MnSbSe2Cl [C2/m, #12] by r2SCAN+rVV10 -> EFG tensor eigenvalue Vzz for Sb -16.7 ×10²¹ V/m², ηQ(Sb) 0.09, unsigned quadrupole coupling constant (QCC) of Sb 219 MHz, highest ν_NQR(Sb) 65.5 MHz, EFG tensor eigenvalue Vzz for Cl -6.06 ×10²¹ V/m², ηQ(Cl) 0.78
Mg3ZrCo8 [P3m1, #156] by r2SCAN meta-GGA -> Zr 4d partial density of states at the Fermi level per eV per Zr atom 0.69, Co 3d partial density of states at the Fermi level per eV per Co atom 0.90
MoN [P3m1, #156], Zn at the Mo position (Zn_{Mo}), 1 of 18 replaced by HSE06 hybrid DFT -> D(E) averaged from about 0.4 eV below to about 0.4 eV above EF 0.419 states/eV per atom
a-TiO2–Ga2O3–La2O3–HfO2 (74.3 mol% TiO2, 7.4 mol% Ga2O3, 6.9 mol% La2O3, 11.4 mol% HfO2) by r2SCAN+rVV10 (remark: a learned potential made the glass) -> electronic dielectric constant εel 4.99, ε_static 28.1
AlNbO4 [F-43m, #216] by r2SCAN meta-GGA -> CBM effective mass 2.70 mₑ
Y4Al3GaO12 [P-1, #2] by DFT-LDA -> formation energy per atom -3.6 eV per atom
CaIr2P2 [P3221] by r2SCAN meta-GGA -> density 9.06 g cm⁻³, decomposition energy (negative if stable) -28 meV atom⁻¹, cohesive energy Ec 5.65 eV per atom
W5Si3 [I4/mcm] by r2SCAN meta-GGA -> optical absorption per unit volume of a small spherical particle in water between 400 and 700 nm 12 μm²/μm³, optical absorption per unit volume of a small spherical particle in water between 700 and 1350 nm 3.8 μm²/μm³
Y8SnGe5 [I-4, #82] by r2SCAN meta-GGA -> average QTAIM atomic volume of Y 17.3 Å^3, average QTAIM atomic volume of Sn 39.9 Å^3, average QTAIM atomic volume of Ge 35.5 Å^3
TiTaMo [P3m1, #156] by r2SCAN meta-GGA -> density 10.75 g cm⁻³, decomposition energy (negative if stable) 40 meV atom⁻¹, cohesive energy Ec 6.18 eV per atom, electronic density of states at the Fermi level N(EF) 1.02 per eV per atom
GdSi [Pnma, #62] by r2SCAN0 -> volume 22 Å³ per atom; vs experiment: volume = 22.12 Å³/atom (diffraction)
TlPdH2Cl8 [P-1] by r2SCAN+rVV10 shifted to the HSE06 gap -> computed optical absorption onset relative to Eg 0.02 eV, direct absorption onset at α = 10 μm⁻¹ 2.19 eV, absorption coefficient at 589 nm from direct transitions 0.00 per μm, photovoltaic efficiency limit of a 0.5 μm film from direct optical transitions 11.7 %